Computed values

1. bixbyite indium oxide, magnesium–fluorine defect pair (Mg_{In}–F_{i}): HSE06 (remark: Mg_In–F_i(0) can rearrange into a lower defect; Mg_In–F_i can rearrange into a lower defect) acceptor ionization energy (−/0) 0.70 eV, charge-state transition level (−/0) under the CBM 1.90 eV
2. Li7NbO6 in R3, interstitial H: HSE06 (remark: The perfect crystal gains by a distortion that a defect or a carrier set off in another calculation, so it is probably unstable at 0 K, and these numbers are for the undistorted form) charge-state transition level (0/+) referenced to the VBM 4.16 eV, donor ionization energy (0/+) 1.20 eV, acceptor ionization energy (−/0) 4.49 eV, charge-state transition level (−/0) under the CBM 0.87 eV
3. Co3FeSe4 in Cm: r²SCAN degree of transport spin polarisation 100 %
4. TlBSe3 in Cc: HSE06+SOC relaxation-time-normalized electrical conductivity of the undoped crystal along its most conductive axis at 900 K 0.00052 ×10¹⁸ per Ω m s, σ/τ (no doping, second principal direction, T = 900 K) 0.00041 ×10¹⁸ per Ω m s, smallest principal value of intrinsic σ/τ at 900 K 0.00031 ×10¹⁸ per Ω m s
5. NdRuSi2 in P21/m: r2SCAN+DMFT at 600 K with a fixed double counting (remark: 4f levels left out) magnetic-ion contribution to the states at the poorer edge of the DMFT gap (0 if there is no gap or a wide band sets it) 0.00 %
6. AuPbSb in F-43m: PBEsol V/N 26.6 Å³/atom
7. film of RbBr(100) on K3As(0001): r2SCAN+rVV10 with HSE06 band edges valence-band edge of RbBr above that of K3As -3.97 eV, conduction-band edge of RbBr above that of K3As 0.659 eV
8. Ti5Se4 in I4/m: r²SCAN V/N 18.5 Å³/atom
9. Tm/AlP(001) interface: r²SCAN interface energy per unit area -1.69 J/m²
10. Mo0.25W0.75Te2 on In2Se3-oct: r2SCAN+rVV10 with HSE06 band edges (remark: unreliable, as it has next to no gap; this method failed a lab check: barrier for holes) valence-band edge of In2Se3-oct above that of Mo0.25W0.75Te2 -1.773 eV
11. Ba3Mg3In8 in Immm: r²SCAN C44 31.6 GPa, C55 23.9 GPa, C66 40.1 GPa
12. MgZrIr2 in P4/mmm: r²SCAN 4d-projected electron count per Zr site in the occupied bands 3.1, zirconium 4d band centre (filled states only, Fermi level at zero) -3.63 eV, 5d-projected electron count per Ir site in the occupied bands 8.2, iridium 5d band centre (filled states only, Fermi level at zero) -3.13 eV
13. CsSn2Br5 in I4/mcm, electron carriers: r2SCAN+SOC Seebeck coefficient at 600 K and a carrier concentration of 1e+18 cm⁻³ -552 μV K⁻¹, Seebeck coefficient at 600 K and a carrier concentration of 1e+19 cm⁻³ -354 μV K⁻¹, Seebeck coefficient at 600 K and a carrier concentration of 1e+20 cm⁻³ -162 μV K⁻¹, Seebeck coefficient at 600 K and a carrier concentration of 1e+21 cm⁻³ -80 μV K⁻¹
14. Co4CuIn3 in P3m1: MACE-MPA-0 (machine-learned potential) formation energy from the elements 0.40 eV atom⁻¹
15. Ni3IrGe4 in Pm: r²SCAN volume-normalised absorption cross-section of a small spherical particle in water over 400–700 nm 13 μm²/μm³, volume-normalised absorption cross-section of a small spherical particle in water over 700–1350 nm 4.4 μm²/μm³
16. LiMgPtSb in F-43m: PBEsol formation energy from the elements -0.62 eV atom⁻¹
17. MgRhZn2 in Fm-3m: r²SCAN density 7.44 g/cc, crystal binding energy relative to isolated atoms 2.88 eV atom⁻¹, DOS(E_F) 0.371 per eV per atom
18. CsInSnBr4 in I4mm: r2SCAN+rVV10 shifted to the HSE06 gap n_∞ 2.24, ion-clamped dielectric constant 5.01, n at 589 nm 2.35, birefringence Δn at long wavelengths 0.179, birefringence Δn at 589 nm 0.138, direct optical absorption onset E_onset at 1 μm⁻¹ 1.66 eV
19. Y6ZrO12 in R-3: r²SCAN centroid of the Y-projected phonon DOS 187 1/cm, centroid of the Zr-projected phonon DOS 221 1/cm, centroid of the O-projected phonon DOS 388 1/cm
20. Mg3ZrPd4 in P4/mmm: r²SCAN (remark: elastically unstable) C11 92.9 GPa, C12 116 GPa, C13 100 GPa, C33 146 GPa, C44 58.6 GPa, C66 55.4 GPa
21. Cs2KTl3Br6 in C2/m: r2SCAN+rVV10 shifted to the HSE06 gap n_∞ 1.91, ion-clamped dielectric constant 3.64, n at 589 nm 1.97, birefringence Δn at long wavelengths 0.044, birefringence Δn at 589 nm 0.051, V_d 21
22. Ti2MnFe in P4/mmm: r²SCAN plasma frequency ω_p 4.98 eV, root mean square (RMS) electron velocity on the Fermi surface 3.98 ×10⁵ m/s, ρ_0λ product 8.82 ×10⁻¹⁶ Ω m², minimum plasma frequency 4.87 eV, largest principal plasma frequency 5.18 eV, electrical resistivity times electron mean free path (ρ·λ) for transport along the best axis 8.68 ×10⁻¹⁶ Ω m²
23. Sc2Mn2RuSn in C2/m: r2SCAN+rVV10 (remark: doubtful: it includes the strain energy of another functional's geometry) Sc2Ru3Sn–Sc2Mn3Sn mixing energy (P-3m1 endmembers as reference) -20.66 meV/atom
24. Ba2Ag2AsP in P-6m2: HSE06 ion-clamped dielectric constant 10.4, refractive index (RI) 3.22, birefringence δ 0.635, sub-bandgap reflectance 0.277, high-frequency polarizability α_∞ 28.8 Å³ per formula unit
25. t-HfO2(100) (distorted by relaxation)/TiN(100) interface: r2SCAN+rVV10 (remark: an idealized interface; this method failed its lab check) inverse interfacial capacitance density in the optical limit 1.5 m²/F, EOT increase with ions held fixed 0.5 Å
26. Ra2H2Te in I4/mmm: r2SCAN+rVV10 one-dimensional r.m.s. amplitude of vibration of radium atoms at 0 K 0.037 Å, one-dimensional r.m.s. amplitude of vibration of hydrogen atoms at 0 K 0.151 Å, one-dimensional r.m.s. amplitude of vibration of tellurium atoms at 0 K 0.044 Å
27. Rb2Pt3NpO12 in R-3m: r²SCAN DOS at E_F with SOC 0.18 per eV per atom
28. Ba2NF in R-3m: HSE06 ion-clamped dielectric constant 4.39, refractive index (RI) 2.09, birefringence δ 0.212, sub-bandgap reflectance 0.125, high-frequency polarizability α_∞ 11.6 Å³ per formula unit
29. β-calcium tetraborate, native calcium interstitial: r2SCAN with HSE06 band edges (remark: further charges may be stable) zero-phonon line for hole capture in charge state +1 5.95 eV, Franck–Condon shift for hole capture at charge +1 1.10 eV, average vibrational quantum for hole capture by a center of charge +1 88 meV, E_em (radiative h⁺ capture, initial charge +1) 4.86 eV, emission FWHM at 300 K for hole capture in charge state +1 0.75 eV
30. CuTaO3 in R-3, free holes: HSE06+SOC (remark: The holes are so heavy that they may hop rather than move in bands, which the calculation assumes) Seebeck coefficient at 600 K and a carrier concentration of 1e+18 cm⁻³ 893 μV K⁻¹, Seebeck coefficient at 600 K and a carrier concentration of 1e+19 cm⁻³ 695 μV K⁻¹, Seebeck coefficient at 600 K and a carrier concentration of 1e+20 cm⁻³ 496 μV K⁻¹, Seebeck coefficient at 600 K and a carrier concentration of 1e+21 cm⁻³ 298 μV K⁻¹
31. zinc diarsenide (ZnAs2) in P-3m1: r2SCAN+rVV10 calculated E_gap 0.00 eV; vs experimental value: ZnAs2 (P21/c): band gap 0.98 eV (300 K, exciton line in transmission plus binding energy)
32. CuVMoO6 in C2: PBEsol+U static ε_r 93.1